Computed values

Q: What does r2SCAN meta-GGA give for KTa3S6 (space group P-62m)?
A: The minimum plasma frequency over polarization directions is 0.13 eV, the solar-weighted absorptance of a planar surface is 73 %, the plasmonic figure of merit −ε′/ε″ at 633 nm is 0.00, the reflectance at 633 nm is 21 % and the daylight transmittance at a film thickness of 10 nm is 79 %.

Q: What does r²SCAN+rVV10 give for CsPbF3 (space group Amm2)?
A: The formation enthalpy is -2.67 eV/atom.

Task: estimate the r²SCAN+D4 result for Al2ZrTe4Cl2 (space group P-3m1).
Answer: formation enthalpy -1.07 eV/atom

Q: What does GLLB-SC give for W4SeTe7 (space group Pm) (remark: doubtful)?
A: The average electron effective mass is 0.50 m_0.

Q: What does r2SCAN meta-GGA give for UFeB2 (space group Pnma)?
A: The computed bandgap is 0.00 eV.

Task: estimate the HSE06 hybrid DFT result for ReSTe (space group F-43m) (shear strain of +4.5% between the [001] and [110] directions) (remark: doubtful: the step to a band edge, which was taken from another method's bands, may not hold here).
Answer: computed lowest direct bandgap 0.806 eV

Q: What does r2SCAN meta-GGA give for Ca3MnS4 (space group R-3m)?
A: The formation enthalpy is -2.08 eV/atom.

Task: estimate the SevenNet-l3i5 (machine-learned potential) result for ScYN2 (space group C2/m).
Answer: lowest Γ-point phonon frequency excluding acoustic modes (imaginary reported as negative) 139.4 1/cm

Task: estimate the DFT (PBE) result for RbCuO2 (space group Cmcm).
Answer: mass density 3.67 g/cm3, signed distance to the hull of all other phases (positive above) -133 meV per atom and cohesive energy of the solid 3.64 eV/atom

Q: What does DFT (PBE) give for Al4P2AsSb (space group Pmm2) (remark: doubtful)?
A: The static dielectric constant is 11.7.

Q: What does DFT (PBE) give for the (100) surface of Ge5Si (space group Imm2) (d_slab = 4.0 Å, hydrogen termination)?
A: The computed lowest direct bandgap is 2.063 eV.

Q: What does r²SCAN+U fit to orders, Monte Carlo give for RaBaFe4O8 (space group P312) (transition: Néel)?
A: The Néel point from a spin-model fit to magnetic orders is 856 K.

Task: estimate the PET-MAD-S 1.6+D3(BJ) (machine-learned potential) result for rock-salt CaO (space group Fm-3m).
Answer: atomic volume 13.6 Å3/atom
As measured, it has a volume of 13.91 Å³/atom (diffraction).

Task: estimate the DFT (PBEsol) result for Pt2Si (space group I4/mmm) (under an applied pressure of 8 GPa).
Answer: ΔV/V_0 -3.184 %

Q: What does DFT (PBE) give for the (11-20) surface of CoCu (space group P-6m2) (t_film = 3.7 Å)?
A: The D(E) averaged from about 0.2 eV below to about 0.2 eV above E_F is 1.030 states/eV per atom, the spin polarisation near the Fermi level is -65.64 % and the largest atomic spin magnetic moment is 1.914 μB.

Q: What does r2SCAN meta-GGA give for YbPd3S4 (space group Pm-3n) (remark: the magnetic order is undecided)?
A: The maximum local moment m_max is 0.39 μB, the J_s is 0.03 T, the abs((N_↑ − N_↓)/(N_↑ + N_↓)) at E_F is 70 % and the energy change from FM to the most stable non-FM ordering is 4 meV per magnetic atom.

Q: What does DFT (PBEsol) give for CaCu5-type YCu5 (space group P6/mmm)?
A: The lattice parameter a is 4.959 Å, the c is 4.021 Å, the mass density is 7.885 g/cm3 and the mean nearest-neighbour (NN) spacing is 2.534 Å.
When it is measured, a = 5.005, c = 4.097 Å (diffraction).

Q: What does r2SCAN meta-GGA give for MgMnFeOsO6 (space group R3)?
A: The mass density is 6.67 g/cm3, the signed distance to the hull of all other phases (positive above) is 56 meV per atom and the cohesive energy of the solid is 5.31 eV/atom.

Q: What does r2SCAN meta-GGA give for ThCr2Si2-type SrCo2Si2 (spin polarisation off)?
A: The shear modulus is 67 GPa and the elastic modulus is 159 GPa.

Q: What does r2SCAN meta-GGA give for Hf2Zr3Ir3H (space group Cmcm)?
A: The mass density is 13.09 g/cm3, the signed distance to the hull of all other phases (positive above) is 46 meV per atom, the cohesive energy of the solid is 6.75 eV/atom and the total density of states (TDOS) at E_F is 0.69 per eV per atom.

Q: What does r2SCAN meta-GGA give for Cs2KYCl6 (space group Fm-3m)?
A: The formation enthalpy is -2.48 eV/atom.

Task: estimate the PBE+D3(BJ) result for a 2D slab of BiSbSeTe2 (space group R3m) (2-layer) (remark: doubtful).
Answer: surface ionisation energy 4.83 eV

Task: estimate the DFT (PBEsol) result for Hg2ZnSe3 (space group P3m1).
Answer: lowest Γ-point phonon frequency excluding acoustic modes (imaginary reported as negative) 20.29 1/cm

Task: estimate the r2SCAN meta-GGA result for BaNi4Si4 (space group I4/m).
Answer: mass density 5.89 g/cm3, cohesive energy of the solid 4.84 eV/atom and total density of states (TDOS) at E_F 0.49 per eV per atom